First-principles data

| Formula | Symmetry | Theory | Remark | B_0 [GPa] | experiment |
|---|---|---|---|---|---|
| HfIr2Zn | Fm-3m | r²SCAN | - | 231 | - |
| MoTi3C4 (molybdenum titanium carbide) | I4/mmm, tetragonal | PBEsol | - | 297 | - |
| MnPd7Te2 | I4/mmm | r²SCAN | - | 131 | - |
| BaEu3H4Cl4 | I4mm, tetragonal | r²SCAN | - | 42 | - |
| intermetallic Ta3W2Co | P4/mmm, tetragonal | PBEsol | - | 254 | - |
| PdCu2Sn4 | R-3m | PET-OMat-S (machine-learned potential) | - | 79 | - |
| WSi5C6 | C222, orthorhombic | GFN1-xTB (tight binding) | - | 192 | - |
| CaSc3O5 (calcium scandium oxide) | Cmcm, orthorhombic | r²SCAN | - | 165 | - |
| GeV2MoO10 | P21 | r2SCAN+U | - | 58 | - |
| ZnAl6As4Se4 | F-43m | r2SCAN+rVV10 | - | 64 | - |
| Fe5S4 (iron sulfide) | I4/m, tetragonal | PET-OMat-S (machine-learned potential) | doubtful: it relaxed to a cell whose proportions differ from the given one's by over 8% | 13 | - |
| C7H5MgNO5 | P21/c, monoclinic | r2SCAN+rVV10 | - | 34 | - |
| La4IrPtSe2 (lanthanum iridium platinum selenide) | P2/m, monoclinic | r2SCAN+rVV10 | - | 74 | - |
| C12H17ClN2OS | P-1 | r2SCAN+rVV10 | - | 12 | - |
| alpha-bismuth oxide | - | r2SCAN+D4 | - | 62 | bulk modulus = 85.4 GPa (alpha, monoclinic, powder, 300 K, high-pressure synchrotron XRD) |
| GaZr4N2S | P-6m2, hexagonal | r²SCAN | - | 165 | - |